Reported measurements

compound	cell volume V (measured) [Å³]
Ho4S3(Si2O7) (tetragonal, I41/amd, Z = 8)	1840
NpSi2Au2 (I4/mmm, Z = 2, diffraction)	184
Mo5H12C4N2O16 (C2/c, 156 atoms per cell, 293 K, diffraction)	1700
SrHgPb (P63mc, 6 atoms per cell, cell quoted from ICSD entry 602710)	177
YbAl2 (Fd-3m, Z = 8, powder XRD)	490
Gd2Ti2O7 (pyrochlore, Fd-3m, 88 atoms per cell)	1060
Tc (hcp, P63/mmc, 2 atoms per cell)	28
OsB (P-6m2, 2 atoms per cell)	21
H7C6SICl2O3 (P212121, Z = 4, 293 K, diffraction)	1100
K4EuP2S8 (Ibam, Z = 4, 168 K, diffraction)	1570
CuInSe2 (chalcopyrite, I-42d, Z = 4, 298 K)	389
Ni2Si (Pnma, 12 atoms per cell, powder, Guinier X-ray diffraction)	132